With r2SCAN+rVV10, we obtain for trigonal CsKPaBr$_6$ [P$\bar{3}$1c] (remark: has imaginary modes; without LO-TO splitting) a highest optical phonon frequency at Γ of 203 cm-1.
Calculations on Ruddlesden-Popper Ba$_2$SnO$_4$ (+2% uniaxial strain along [110], other dimensions held) with r²SCAN (remark: without LO-TO splitting) yield a highest optical phonon frequency at Γ of 573 cm-1.
Calculations on trigonal Hf$_4$Al$_2$CF [P$\bar{3}$m1] with GGA-PBEsol (remark: without LO-TO splitting) yield a highest optical phonon frequency at Γ of 625 cm-1.
Calculations on wurtzite GaN [P63mc] with GGA-PBE (remark: without LO-TO splitting) yield a highest optical phonon frequency at Γ of 657 cm-1. When it is measured, the highest zone-centre phonon is 692 cm⁻¹ (300 K, inelastic x-ray scattering).